Computed values

formula; symmetry; theory; remark; result; measured
N4PaSr4; C2/m; r²SCAN+rVV10; -; "largest atomic moment 0.04 μB; magnetisation 0.00 T; size of the spin polarisation at Fermi level 0.00 %"; -
Cd3Fe4Ga4MnS16; P1; hybrid DFT (HSE06); the magnetic order is undecided; "largest atomic moment 4.32 μB; magnetisation 0.09 T; lead of parallel spins over the best other order -303 meV per magnetic atom"; -
LiSc3Si2TeY2; I4/mmm; DFT (r2SCAN); the magnetic order is undecided; "largest atomic moment 0.33 μB; magnetisation 0.13 T; size of the spin polarisation at Fermi level 41 %; lead of parallel spins over the best other order 0.3 meV per magnetic atom"; -
Cr3RbS5; C2/m; DFT (r2SCAN); the magnetic order is undecided; "largest atomic moment 2.77 μB; magnetisation 0.00 T; lead of parallel spins over the best other order -16 meV per magnetic atom"; -
Be2MgV; P3m1; DFT (r2SCAN); the magnetic order is undecided; "largest atomic moment 1.82 μB; magnetisation 0.00 T; size of the spin polarisation at Fermi level 0.00 %"; -
Mn3Zn; P4/mmm; DFT (r2SCAN); -; "largest atomic moment 3.79 μB; magnetisation 0.76 T; size of the spin polarisation at Fermi level 2 %; lead of parallel spins over the best other order -168 meV per magnetic atom"; -
Sc5Si4; Pnma; DFT (r2SCAN); the magnetic order is undecided; "largest atomic moment 0.18 μB; magnetisation 0.09 T; size of the spin polarisation at Fermi level 27 %; lead of parallel spins over the best other order 2 meV per magnetic atom"; -
Bi3Ni2O9Ta; P3c1; r²SCAN+U; -; "largest atomic moment 1.69 μB; magnetisation 0.00 T; lead of parallel spins over the best other order -33 meV per magnetic atom"; -
Ga5GdNi; P4/mmm; DFT (r2SCAN); -; "largest atomic moment 7.08 μB; magnetisation 0.00 T; size of the spin polarisation at Fermi level 0.00 %; lead of parallel spins over the best other order -18 meV per magnetic atom"; -
Ag2CuF6; Pnnn; DFT (r2SCAN); the magnetic order is undecided; "largest atomic moment 1.00 μB; magnetisation 0.10 T"; -
Ag2Cu2O5Se; P-1; r²SCAN+rVV10; -; "largest atomic moment 0.58 μB; magnetisation 0.00 T; lead of parallel spins over the best other order -74 meV per magnetic atom"; -
L12 CrPt3; Pm-3m; DFT (r2SCAN); the magnetic order is undecided; "largest atomic moment 3.14 μB; magnetisation 0.00 T; size of the spin polarisation at Fermi level 0.00 %; lead of parallel spins over the best other order -3 meV per magnetic atom"; ordered moment = 2.88 μB (for Cr, polarized neutron diffraction), net moment = 0.63 μB/atom (from the magnetisation, on an annealed alloy)
Mn2Rh; Cmcm; DFT (r2SCAN); -; "largest atomic moment 3.78 μB; magnetisation 0.00 T; size of the spin polarisation at Fermi level 0.00 %; lead of parallel spins over the best other order -288 meV per magnetic atom"; -
Na2VO3; Cmc21; r²SCAN+U; the magnetic order is undecided; "largest atomic moment 0.73 μB; magnetisation 0.16 T; lead of parallel spins over the best other order 0.0 meV per magnetic atom"; -
Mn2O4Ti spinel; Fd-3m; r²SCAN+U; -; "largest atomic moment 4.22 μB; magnetisation 0.00 T; lead of parallel spins over the best other order -33 meV per magnetic atom"; "saturation moment per atom = 0.071 μB (spinel, 4.2 K, saturation); Mn2O4Ti (α, P4122): ordered moment = 4.8 μB (for Mn, Mn II and Mn III sites, neutron diffraction)"
OSn2Zr6; Fm-3m; DFT (r2SCAN); the magnetic order is undecided; "largest atomic moment 0.06 μB; magnetisation 0.06 T; size of the spin polarisation at Fermi level 18 %; lead of parallel spins over the best other order -2.4 meV per magnetic atom"; -